Simulation summary

- AlBAs2 [R3m, #160], (0001)-plane biaxial strain: +0.8%: DFT (PBEsol) lattice constant a 3.708 Å, lattice constant c 18.55 Å, density 4.233 g/cm³, mean distance to the nearest neighbour 2.187 Å, shortest distance from As to its first shell of neighbours 2.074 Å, longest distance from As to its first shell of neighbours 2.464 Å
- delafossite AlCuO2 [R-3m, #166]: DFT (PBEsol) lattice constant a 2.850 Å, lattice constant c 16.93 Å, density 5.124 g/cm³, mean distance to the nearest neighbour 1.868 Å [experiment: a = 2.86 Å (delafossite, X-ray diffraction), density = 5.06 g/cm³ (delafossite)]
- KMgH3 [Pm-3m], -1.5% uniaxial strain along [111]: DFT (PBEsol) lattice constant a 3.954 Å, density 1.785 g/cm³, mean distance to the nearest neighbour 2.137 Å, shortest distance from Mg to its first shell of neighbours 1.977 Å, longest distance from Mg to its first shell of neighbours 1.977 Å, mean transverse strain 0.185 % [experiment: unstrained KMgH3 (Pm-3m): a = 4.01 Å (20 K, low-temperature X-ray powder diffraction)]
- AlBN2 [P-4m2, #115]: DFT (PBEsol) lattice constant a 2.796 Å, lattice constant c 4.128 Å, density 3.386 g/cm³, mean distance to the nearest neighbour 1.693 Å, shortest distance from B to its first shell of neighbours 1.643 Å, longest distance from B to its first shell of neighbours 1.643 Å
- wurtzite AlN [P63mc], +2.4% uniaxial strain along [1-100]: DFT (PBEsol) lattice constant a 3.166 Å, lattice constant c 4.961 Å, density 3.210 g/cm³, mean distance to the nearest neighbour 1.899 Å, shortest distance from Al to its first shell of neighbours 1.899 Å, longest distance from Al to its first shell of neighbours 1.910 Å [experiment: unstrained AlN (hexagonal, P63mc): density = 3.26 g/cm³ (theoretical); unstrained AlN (wurtzite, P63mc): a = 3.112, c = 4.981 Å]
- NaN3 [R-3m, #166], under 3 GPa: DFT (PBEsol) lattice constant a 3.461 Å, lattice constant c 15.23 Å, density 2.050 g/cm³, mean distance to the nearest neighbour 1.489 Å, shortest distance from N to its first shell of neighbours 1.180 Å, longest distance from N to its first shell of neighbours 1.180 Å [experiment: NaN3 (CsCl2I type, R-3m) at ambient pressure: a = 3.637, c = 15.209 Å; NaN3 (F5_1, trigonal, R-3m) at ambient pressure: density = 1.846 g/cm³]
- Nb2TaC3 [P-3m1, #164]: DFT (PBEsol) lattice constant a 3.143 Å, lattice constant c 7.707 Å, density 10.14 g/cm³, mean distance to the nearest neighbour 2.218 Å, shortest distance between two atoms 2.216 Å
- W [Im-3m], -2% biaxial strain in the (111) plane: DFT (PBEsol) lattice constant a 3.133 Å, density 19.88 g/cm³, mean distance to the nearest neighbour 2.689 Å, shortest distance from W to its first shell of neighbours 2.689 Å, longest distance from W to its first shell of neighbours 2.784 Å, strain normal to the (111) plane 1.896 % [experiment: unstrained W (bcc, Im-3m): a = 3.17 Å (298 K), density = 19.3 g/cm³ (wire)]
- NaNbS2 [P63/mmc], -1.5% uniaxial strain along [0001]: DFT (PBEsol) lattice constant a 3.384 Å, lattice constant c 13.97 Å, density 4.316 g/cm³, mean distance to the nearest neighbour 2.554 Å, shortest distance from S to its first shell of neighbours 2.484 Å, longest distance from S to its first shell of neighbours 2.484 Å [experiment: unstrained NaNbS2 (P63/mmc): a = 3.336, c = 14.52 Å]
- hcp Li [P63/mmc]: DFT (PBEsol) lattice constant a 3.052 Å, lattice constant c 4.972 Å, density 0.575 g/cm³, mean distance to the nearest neighbour 3.047 Å [experiment: a = 3.111 Å (alpha, hcp (Mg type), below 72 K), density = 0.544 g/cm³ (hcp, 78 K, X-ray diffraction)]
- fluorite CdF2 [Fm-3m, #225], under 12 GPa: DFT (PBEsol) lattice constant a 5.240 Å, density 6.943 g/cm³, mean distance to the nearest neighbour 2.269 Å, shortest distance from Cd to its first shell of neighbours 2.269 Å, longest distance from Cd to its first shell of neighbours 2.269 Å, change in volume -8.418 % [experiment: CdF2 (Fm-3m) at ambient pressure: a = 5.388 Å; CdF2 (fluorite, Fm-3m) at ambient pressure: density = 6.386 g/cm³ (295 K, X-ray)]
- MoZrP2 [Imm2, #44]: DFT (PBEsol) lattice constant a 3.247 Å, lattice constant b 3.405 Å, lattice constant c 11.56 Å, density 6.475 g/cm³, mean distance to the nearest neighbour 2.492 Å, shortest distance between two atoms 2.430 Å
- ZnSiN2 [R3m], S substituting for N (next to 1 Si), 1 in 14: DFT (PBE) lattice constant a 3.140 Å, lattice constant c 15.82 Å, mean distance from the doped site to its nearest neighbour 2.144 Å, change in volume per atom 4.433 %
- ordered Mg0.5Zn0.5O [P-4m2, #115]: DFT (PBEsol) lattice constant a 3.248 Å, lattice constant c 4.481 Å, density 4.274 g/cm³, mean distance to the nearest neighbour 1.970 Å, shortest distance from Mg to its first shell of neighbours 1.967 Å, longest distance from Mg to its first shell of neighbours 1.967 Å
- VTa3O10 [Pm, #6], N_O (site 2 of 10), N doping level: 10%: r2SCAN meta-GGA lattice constant a 3.869 Å, lattice constant b 3.824 Å, lattice constant c 12.81 Å, mean distance from the doped site to its 3 nearest neighbours 2.056 Å, change in volume per atom 0.948 %
- gamma-TiAl [P4/mmm]: DFT (PBEsol) lattice constant a 2.798 Å, lattice constant c 4.031 Å, density 3.939 g/cm³, mean distance to the nearest neighbour 2.798 Å, shortest distance from Ti to its first shell of neighbours 2.798 Å, longest distance from Ti to its first shell of neighbours 2.824 Å [experiment: TiAl (tetragonal P4/mmm): a = 2.826, c = 4.074 Å (phase in multiphase Dy-doped Ti-Al alloy, XRD Rietveld refinement); TiAl (γ, L1_0, P4/mmm): density = 3.837 g/cm³]
- CdTi [P4/nmm, #129]: DFT (PBEsol) lattice constant a 2.864 Å, lattice constant c 8.865 Å, density 7.322 g/cm³, mean distance to the nearest neighbour 2.837 Å, shortest distance from Cd to its first shell of neighbours 2.864 Å, longest distance from Cd to its first shell of neighbours 3.106 Å [experiment: a = 2.904 Å (TiCu type (B11))]
- CoSe [P63/mmc], at 6 GPa: DFT (PBEsol) lattice constant a 3.508 Å, lattice constant c 5.047 Å, density 8.513 g/cm³, mean distance to the nearest neighbour 2.386 Å, shortest distance from Se to its first shell of neighbours 2.386 Å, longest distance from Se to its first shell of neighbours 2.386 Å [experiment: CoSe (NiAs type, P63/mmc) at ambient pressure: a = 3.629, c = 5.301 Å, density = 7.65 g/cm³]
- ordered Ga0.8Al0.2N [R3m, #160]: DFT (PBEsol) lattice constant a 3.163 Å, lattice constant c 38.73 Å
- ordered Sc0.5Al0.5N [P3m1, #156], (0001)-plane biaxial strain: +0.8%: DFT (PBEsol) lattice constant a 3.352 Å, lattice constant c 5.035 Å, density 3.387 g/cm³, mean distance to the nearest neighbour 1.943 Å, shortest distance from N to its first shell of neighbours 1.885 Å, longest distance from N to its first shell of neighbours 2.147 Å
- Nb2C [P-3m1, #164]: DFT (PBEsol) lattice constant a 3.110 Å, lattice constant c 4.947 Å, density 7.927 g/cm³, mean distance to the nearest neighbour 2.180 Å [experiment: a = 3.122, c = 4.964 Å (Mo2C type), density = 7.85 g/cm³ (Mo2C type, x-ray)]
- zinc-blende BeSe [F-43m]: DFT (PBEsol) lattice constant a 5.135 Å, density 4.317 g/cm³, mean distance to the nearest neighbour 2.223 Å, mean distance from Se to its 4 nearest neighbours 2.223 Å [experiment: a = 5.14 Å (cF8), density = 4.315 g/cm³ (sphalerite)]
- cubic SrF2: DFT (PBEsol) lattice constant a 5.767 Å, density 4.349 g/cm³, mean distance to the nearest neighbour 2.497 Å, mean distance from Sr to its 8 nearest neighbours 2.497 Å [experiment: a = 5.78 Å, density = 4.24 g/cm³ (293 K)]
- CaCu5-type Cu5Y: DFT (PBEsol) lattice constant a 4.965 Å, lattice constant c 4.013 Å, density 7.883 g/cm³, mean distance to the nearest neighbour 2.533 Å [experiment: a = 5.005, c = 4.097 Å (diffraction)]
- Ga2InSc3N6 [P3m1, #156]: r2SCAN meta-GGA lattice constant a 3.153 Å, lattice constant c 15.21 Å
- GeSb2Te4 [R-3m, #166]: DFT (PBEsol) lattice constant a 4.251 Å, lattice constant c 38.71 Å [experiment: a = 4.25, c = 41 Å (trigonal)]
- Ge2P2Te, 2D form, bilayer, parallel stacking, P over P: PBE+D3(BJ) lattice constant a 3.598 Å, mean distance to the nearest neighbour 2.379 Å, height between the outermost atoms 19.00 Å, spacing of the two layers' centres 10.85 Å
- SnGe7Si4 [P3m1]: DFT (PBEsol) lattice constant a 4.006 Å, lattice constant c 19.68 Å
- B2 CsBr: DFT (PBEsol) lattice constant a 4.247 Å, density 4.615 g/cm³, mean distance to the nearest neighbour 3.677 Å, mean distance from Br to its 8 nearest neighbours 3.678 Å [experiment: a = 4.287 Å (single crystal), density = 4.44 g/cm³ (Tl-activated scintillator)]
- hexagonal ReB2: DFT (PBEsol) lattice constant a 2.892 Å, lattice constant c 7.449 Å, density 12.79 g/cm³, mean distance to the nearest neighbour 1.952 Å, shortest distance from B to its first shell of neighbours 1.818 Å, longest distance from B to its first shell of neighbours 1.818 Å [experiment: a = 2.9, c = 7.478 Å (hexagonal, powder), density = 12.669 g/cm³ (X-ray)]
- ZrNiLiO4 [Pmc21, #26]: PBE+U lattice constant a 3.198 Å, lattice constant b 5.071 Å, lattice constant c 9.305 Å
- ordered Sc0.5In0.5N [P4/mmm, #123]: DFT (PBEsol) lattice constant a 3.214 Å, lattice constant c 4.600 Å, density 6.564 g/cm³, mean distance to the nearest neighbour 2.272 Å, shortest distance from N to its first shell of neighbours 2.272 Å, longest distance from N to its first shell of neighbours 2.300 Å